Reported measurements

Researchers measured FeCoSi (Pnma, Z = 4, powder, Guinier X-ray diffraction) and found that its unit-cell volume is 133.8 Å³. When SrF2 (Fm-3m, 12 atoms per cell, 298 K, X-ray diffractometry) is measured, the unit-cell volume is 194.6 Å³. When C6H8F3NO2V (P-1, 42 atoms per cell, 93 K, diffraction) is measured, the unit-cell volume is 390.3 Å³. Researchers measured UCoO4 (Imma, Z = 4) and found that its unit-cell volume is 293.5 Å³.